Calculated properties

r2SCAN+rVV10 run on NH4PH2S2 (Cmme) finished: electron effective mass along the b axis = 0.20 mₑ, me*[100] = 2.2 mₑ, c-axis electron effective mass = 2.9 mₑ
PBEsol run on cubic Ti₂MoPt (Fm3̄m) finished: lowest zone-center optical phonon frequency (negative if imaginary) = 185.8 cm⁻¹
HSE06 run on hexagonal Ta₂WMoP₄ (P6̄m2), neutral missing P atom (next to 3 Mo and 3 Ta), 32-atom supercell, referenced to the pure elements (remark: doubtful: it includes the strain energy of another functional's geometry) finished: defect formation enthalpy ΔHf = 4.08 eV
AM05 run on CsLi2Cl3 (P-4m2) finished: conduction-band effective mass = 0.44 mₑ
r2SCAN+rVV10 run on K3AcSb2Se6 (C2/m) finished: average Bader charge of K = 0.79 e, average Bader charge of Ac = 1.98 e, average Bader charge of Sb = 1.07 e, average Bader charge of Se = -1.08 e
DD-RSH-CAM run on tetragonal Ag₂MgGeO₄ (I4̄), Ag-on-Mg antisite defect (remark: further charges may be stable) finished: (0/−1) level relative to the valence band maximum = 2.06 eV, (0/−1) level's depth below the conduction band minimum = 1.34 eV
r2SCAN with HSE06 band edges run on cubic ZrOS, Zr self-interstitial, Δμ at the growth limit of lowest defect ΔHf finished: formation energy (charge -2, Fermi level at VBM) = 14.30 eV, formation energy (charge -3, Fermi level at VBM) = 18.14 eV
r²SCAN run on orthorhombic PtZn₂ (Cmcm) finished: DOS at the Fermi level = 0.21 per eV per atom
r2SCAN+rVV10 run on triclinic C₁₃H₁₁ClF₃NO₂ (P1̄) finished: cell volume per atom = 9.8 Å³ per atom
r2SCAN+U and HSE06 run on Ca3Mn(SO4)2(OH)6·3H2O (P63/mmc) finished: static dielectric constant ε0 = 6.2
r²SCAN run on trigonal In₃Ga₃P₂As₄ (P3m1), ε_biax = +1.6% in the (112̄0) plane finished: cell volume per atom = 25.2 Å³ per atom
PBEsol run on orthorhombic Zn₅STe₄ (Imm2) finished: cell volume per atom = 26.0 Å³ per atom
r²SCAN run on monoclinic Mg₃NpZr₂N₆ (C2/m) finished: shortest Zr–N bond length = 2.22 Å, shortest Mg–N bond length = 2.23 Å, shortest Np–N bond length = 2.31 Å
r2SCAN+SOC run on cubic SrFeO₃, [001] axis strained by +4.5%, remaining dimensions unchanged finished: total magnetic moment per atom = 0.79 Bohr magnetons per atom; vs measured: unstrained SrFeO3 (Pm-3m): saturation moment per atom = 0.7 μB (in a saturating field, 4 K, pulsed-field magnetization along [111])
r2SCAN+rVV10 shifted to the HSE06 gap run on monoclinic TlAcI₄ (C2/m) finished: static index of refraction (electronic only) = 2.07, electronic dielectric constant = 4.27, 589 nm refractive index = 2.16, long-wavelength refractive-index anisotropy = 0.085, birefringence at 589 nm = 0.105, Abbe's number = 16
r²SCAN run on Zr2In9 (P-3), neutral In vacancy (11-fold site), 33-atom cell, In-rich (remark: doubtful) finished: defect formation enthalpy ΔHf = 0.33 eV